RPBE run on orthorhombic SnCd2S4 (Imma), compare: mixture finished: volume calculated with the RPBE functional = 24.85 Å³/atom, ΔE_f (RPBE) = -0.438 eV per atom
RPBE run on hexagonal AuLaGe (P63mc), compare: elements finished: volume calculated with the RPBE functional = 24.78 Å³/atom, ΔE_f (RPBE) = -0.874 eV per atom; vs experiment: volume 23.45 Å³/atom (diffraction)
RPBE run on Cu3Au-type InLa3, compare: elements finished: volume calculated with the RPBE functional = 34.08 Å³/atom, ΔE_f (RPBE) = -0.285 eV per atom, maximum local magnetic moment (RPBE) = 0.00 μ_B; vs experiment: volume 32.88 Å³/atom (diffraction)
RPBE run on tetragonal Ni9CeSi4 (I4/mcm), compare: elements finished: volume calculated with the RPBE functional = 12.79 Å³/atom, ΔE_f (RPBE) = -0.559 eV per atom, maximum local magnetic moment (RPBE) = 0.00 μ_B; vs experiment: volume 12.59 Å³/atom (diffraction)
RPBE run on tetragonal Bi2IrRhTi2 (P-4m2), compare: mixture finished: volume calculated with the RPBE functional = 21.20 Å³/atom, ΔE_f (RPBE) = -0.462 eV per atom
RPBE run on tetragonal InKO2 (I-42d), compare: structure finished: volume calculated with the RPBE functional = 20.00 Å³/atom, ΔE_f (RPBE) = -1.397 eV per atom
RPBE run on orthorhombic Bi3NF6 (Pbcm), compare: mixture finished: volume calculated with the RPBE functional = 17.71 Å³/atom, ΔE_f (RPBE) = -1.710 eV per atom
RPBE run on rhombohedral Rh3Y2Si (R-3m), compare: mixture finished: volume calculated with the RPBE functional = 17.88 Å³/atom, ΔE_f (RPBE) = -0.928 eV per atom
RPBE run on cubic Rh2ErLi (Fm-3m), compare: mixture (remark: 4f levels left out) finished: volume calculated with the RPBE functional = 16.73 Å³/atom, ΔE_f (RPBE) = -0.510 eV per atom
RPBE run on rhombohedral AlCd2Li2 (R-3m), compare: elements finished: volume calculated with the RPBE functional = 19.13 Å³/atom, ΔE_f (RPBE) = -0.166 eV per atom
RPBE run on orthorhombic Cu3Ge (Cmmm), compare: elements finished: volume calculated with the RPBE functional = 14.11 Å³/atom, ΔE_f (RPBE) = 0.085 eV per atom
RPBE run on Na6MgS4 (P63mc), compare: mixture finished: volume calculated with the RPBE functional = 23.78 Å³/atom, ΔE_f (RPBE) = -1.119 eV per atom
RPBE run on TlCuS (P4/nmm), compare: structure finished: volume calculated with the RPBE functional = 29.30 Å³/atom, ΔE_f (RPBE) = -0.241 eV per atom; vs experiment: formation enthalpy -88.31 kJ/mol (298 K, EMF of cells with a Cu+ solid electrolyte)
RPBE run on orthorhombic AuAsTe (P212121), compare: mixture finished: volume calculated with the RPBE functional = 43.06 Å³/atom, ΔE_f (RPBE) = -0.077 eV per atom
RPBE run on hexagonal Mo3Ni2O8 (P63mc), compare: mixture finished: volume calculated with the RPBE functional = 11.40 Å³/atom, ΔE_f (RPBE) = -1.386 eV per atom, maximum local magnetic moment (RPBE) = 1.51 μ_B
RPBE run on V2Ni3Si (R-3m), compare: mixture finished: volume calculated with the RPBE functional = 12.23 Å³/atom, ΔE_f (RPBE) = -0.363 eV per atom, maximum local magnetic moment (RPBE) = 1.23 μ_B
RPBE run on Heusler InCu2Lu, compare: mixture finished: volume calculated with the RPBE functional = 18.36 Å³/atom, ΔE_f (RPBE) = -0.280 eV per atom; vs experiment: volume 17.24 Å³/atom (diffraction)
RPBE run on rhombohedral Cu4CaP2 (R-3m), compare: structure finished: volume calculated with the RPBE functional = 15.58 Å³/atom, ΔE_f (RPBE) = -0.391 eV per atom
RPBE run on tetragonal PdCs2Br5 (I4/mmm), compare: elements finished: volume calculated with the RPBE functional = 45.12 Å³/atom, ΔE_f (RPBE) = -1.095 eV per atom
RPBE run on Sr3Sc2Si3O12 (Ia-3d), compare: mixture finished: volume calculated with the RPBE functional = 13.05 Å³/atom, ΔE_f (RPBE) = -2.941 eV per atom